Reported measurements

Gd2ClC (R-3m, hexagonal axes, Z = 3) by measurement -> unit-cell volume 239.5 Å³, or 19.96 Å³ per atom
BW (I41/amd, Z = 8, diffraction) by measurement -> unit-cell volume 164.3 Å³, or 10.27 Å³ per atom
Tm2ZnS4 (Pnma, 28 atoms per cell, diffraction) by measurement -> unit-cell volume 649.8 Å³, or 23.21 Å³ per atom
La3InN (Pm-3m, Z = 1, experimental value quoted from Zhao et al.) by measurement -> unit-cell volume 133.4 Å³, or 26.69 Å³ per atom